Calculations on perovskite CaO3Tc (T/K = 300) with DFT-r2SCAN yield a phonon thermal conductivity (κph) of 8.9 W m⁻¹ K⁻¹, a κ_lat without phonon-isotope scattering of 9.0 W m⁻¹ K⁻¹, a κL at 100 nm grain size of 6.2 W m⁻¹ K⁻¹, a lattice heat diffusivity of 3.2 mm²/s, a CV per unit volume of 2.80 MJ/(m³ K) and an anharmonic phonon linewidth as a percentage of phonon frequency (weighted by heat capacity) of 1.5.
Calculations on the S vacancy in ordered W0.75Mo0.25S2 [No. 187] (2h position, fractional coordinates 1/3, 2/3, 0.44) with r2SCAN+rVV10 with HSE06 band edges yield a zero-phonon transition energy for hole capture by the q = -1 defect of 0.89 eV, a structural relaxation energy after a defect of charge -1 captures a hole of 0.06 eV, a PL peak position for radiative hole capture by the -1 charge state of 0.83 eV and an emission FWHM at 300 K for hole capture in charge state -1 of 0.13 eV.
Calculations on CdZn2SeTe2 [P2] (+2.4% uniaxial strain along [010], other dimensions held) with PET-OMAD-S (machine-learned potential) yield a lowest ω_opt(Γ) (< 0 if imaginary) of 29.02 cm-1.
Calculations on Au4GaSn [No. 12] with DFT-r2SCAN yield a worst-axis ρ0λ of 13.7 ×10⁻¹⁶ Ω m².
Calculations on Ba2CeCo2O6 [No. 12] with r2SCAN+U yield an E_hull of 64 meV/atom and a crystallographic density Dx of 5.77 g/cm³.
With DFT-HSE06, we obtain for F6FrVZn [No. 74] a calculated Eg^dir of 3.73 eV and a calculated fundamental gap including spin–orbit effects of 3.71 eV.
Calculations on the 151Eu Mössbauer spectrum of Ba2Cu2Eu3Mn2O12 [No. 139] with DFT-r2SCAN yield an average Mössbauer isomer shift (IS) referenced to EuF3 of -2.1 mm/s.
Calculations on the Ge vacancy in Ga2GeMgN4 [No. 121] with DFT-HSE06 (remark: further charges may be stable) yield a (2-/3-) CTL above the VBM of 3.34 eV and a (2-/3-) CTL below the CBM of 0.09 eV.
Calculations on Cd2O6SbY [No. 146] with DFT-HSE06 yield a calculated minimum vertical band gap of 3.505 eV.
With r2SCAN+rVV10 with HSE06 band edges, we obtain for rhombohedral nickel chloride (0001) with a cubic calcium fluoride (111) overlayer a ΔEv (film relative to the substrate) of -1.17 eV and a ΔEc (film relative to the substrate) of 4.09 eV.
Calculations on Ti3P-type Nb3Si with DFT-r2SCAN yield a worst-axis ρ0λ of 29.6 ×10⁻¹⁶ Ω m².
With r2SCAN+U, we obtain for AgNiF3 [Pnma] a compression modulus of 103 GPa.
With r2SCAN + spin-orbit coupling, we obtain for holes in In5Sr3 [No. 63] (remark: The undoped crystal's own electrons and holes change the coefficient by 10 μV/K or more up to 10²¹ per cm³ at 300 K, up to 10²¹ at 600 K and up to 10²¹ at 900 K, and the second set's often at heavier doping and lower temperature too. Those values hang on the overlap, and on giving electrons and holes the same relaxation time. r2SCAN can close a real gap. HSE06 gives these bands no gap) a thermopower S with 1e+18 carriers/cm³ at 300 K of 6 μV/K, a thermopower S with 1e+19 carriers/cm³ at 300 K of 5 μV/K, a thermopower S with 1e+20 carriers/cm³ at 300 K of 5 μV/K and a thermopower S with 1e+21 carriers/cm³ at 300 K of 3 μV/K.
With DFT-PBEsol, we obtain for Ga2MnNi3 [No. 164] (-0.75% equibiaxial strain in (0001)) an electronic density of states near the Fermi level (within about 0.2 eV) of 0.585 states/eV per atom, an electron spin polarization in an energy window around EF of -25.54 %, a maximum local spin moment of 3.238 μB, an energy difference ΔE with respect to the unstrained lattice of 1.584 meV/atom and a mean in-plane stress (negative in compression) of -2.929 GPa.
Calculations on Br7Cs4Ga [No. 5] with r2SCAN+rVV10 shifted to the HSE06 gap yield a principal index of refraction at λ = 589 nm with vibration direction 57° from c of 1.74, a b-axis refractive index at 589 nm of 1.75 and an index of refraction at 589 nm along a principal axis tilted 27° from a of 1.76.
Calculations on C12Fe8La21Sn7 [No. 225] with DFT-r2SCAN yield a cell volume per atom of 23.6 Å^3/atom. In the lab, it shows a volume of 23.84 Å³/atom (293 K, diffraction).